r2SCAN meta-GGA run on CuZr4S8 (F-43m) finished: reflectance (450 nm) = 30 %, reflectance (550 nm) = 36 %, reflectance (633 nm) = 38 %, reflectance (650 nm) = 36 %
r2SCAN+U+rVV10 run on monoclinic VMgCsCl6 (C2) finished: field gradient Vzz (Cs) = -8.16 ×10²¹ V/m², field gradient's asymmetry (Cs) = 0.03, quadrupole coupling size (Cs) = 0.676 MHz, highest NQR line (Cs) = 0.145 MHz, field gradient Vzz (Mg) = 0.174 ×10²¹ V/m², field gradient's asymmetry (Mg) = 0.64
r2SCAN+rVV10 run on rhombohedral C6H14Cl6N2Pt (R-3m) finished: bulk modulus = 21 GPa
r2SCAN+rVV10 with HSE06 band edges run on tetragonal ordered Mg0.5Zn0.5Se (I-42d), Li substitutional on Zn (remark: further charges may be stable) finished: zero phonon line (electron capture at charge 0) = 2.45 eV, relaxation energy (electron capture at charge 0) = 0.60 eV, mean phonon energy (electron capture at charge 0) = 28 meV, lower bound on the Huang Rhys factor (electron capture at charge 0) = 21.9, classical barrier to nonradiative capture (electron capture at charge 0) = 1.42 eV, emission peak if radiative (electron capture at charge 0) = 1.85 eV
SCAN run on anatase-type ZrO2 (I41/amd) finished: theoretical smallest direct gap = 4.698 eV; vs measured: ZrO2 (monoclinic, P21/c): smallest direct gap = 5.3 eV (electron energy loss spectroscopy)
r2SCAN+rVV10 run on monoclinic PaSr2Tl3Te6 (C2/m) finished: energy of formation = -1.11 eV/atom
DFT (PBEsol) run on cubic NbHfCaNaO6 (F-43m) (remark: doubtful) finished: hole mass (harmonic mean over directions) = 1.447 m_e
DFT (PBEsol) run on rhombohedral SnPdSe2 (11-20) (R-3m), film thickness 5.9 Å finished: density of states within about 0.2 eV of the Fermi level = 0.597 states/eV per atom
r2SCAN meta-GGA run on zinc blende gallium(III) antimonide (F-43m), Sb vacancy (remark: v_Sb(-1) can rearrange into a lower defect; v_Sb(-2) can rearrange into a lower defect; v_Sb can rearrange into a lower defect; at or just beyond a band edge in HSE06) finished: transition level above valence band (-1/-2) = 0.61 eV
HSE06 hybrid DFT run on monoclinic ScAsTe3 (P2_1/m) finished: theoretical least direct gap = 1.09 eV
HSE06 hybrid DFT run on rhombohedral Hf3Rb2OF12 (R-3m) finished: theoretical band gap = 8.41 eV
r2SCAN meta-GGA run on hexagonal Ga2AuCuO4 (P-6m2) (remark: signs depend on the cell's orientation) finished: electrons' part of the Pockels coefficient (r22) = -0.10 pm/V
PET-OMat-S (machine-learned potential) run on TaCr2AlC2 (P63/mmc) finished: bulk modulus = 161 GPa
r2SCAN meta-GGA run on cubic bismuth iridate (Bi2Ir2O7) (Fd-3m), single copper impurity atom (remark: it replaces Bi; with a chemical potential of -1.61 eV for the replaced atom) finished: heat of solution from its element = -1.01 eV
r2SCAN with HSE06 band edges run on trigonal cesium scandium double molybdate (CsScMo2O8) (P-3m1), antisite Mo on the Sc sublattice, at the chemical potential limit most favorable to the defect (remark: further charges may be stable) finished: formation energy with Fermi level at valence band top (charge +3) = -6.32 eV, formation energy with Fermi level at valence band top (charge +2) = -4.94 eV, formation energy with Fermi level at valence band top (charge +1) = -2.72 eV, formation energy with Fermi level at valence band top (charge 0) = 0.39 eV
r2SCAN meta-GGA run on Na4BeAlSi4O12Cl (I-4) finished: bulk modulus = 62 GPa; vs measured: bulk modulus = 62 GPa (tugtupite)